First-principles data

Formula  Symmetry  Functional  Result  measured
In₂ZrSc₉  P4/mmm  r2SCAN meta-GGA  E_above_hull 41 meV/atom; atomization energy per atom 4.11 eV atom⁻¹; Fermi-level density of states 0.78 per eV per atom; unrenormalised electronic heat capacity coefficient 22.1 mJ/(mol K²); mass per unit volume 4.26 g/cm3  -
chernovite (YAsO₄)  -  first-order quasi-harmonic phonons in HSE06 (with r2SCAN's k-mesh correction)  HSE06 direction-averaged linear CTE at 300 K 4.3 ×10⁻⁶ K⁻¹; average linear CTE (300–1000 K, HSE06) 5.4 ×10⁻⁶ K⁻¹; HSE06-calculated mean Grüneisen constant at 300 K 0.72; rate of pressure rise with temperature at constant volume (HSE06, 300 K) 1.66 MPa/K; Reuss bound on the bulk modulus at 300 K calculated with the HSE06 hybrid functional 126.5 GPa; isobaric molar heat capacity at 300 K using the HSE06 hybrid functional 109.8 J/(mol K)  bulk modulus = 142 GPa (zircon, powder, 300 K, high-pressure XRD), heat capacity = 120.75 J/(mol K) (single crystal, 298.15 K)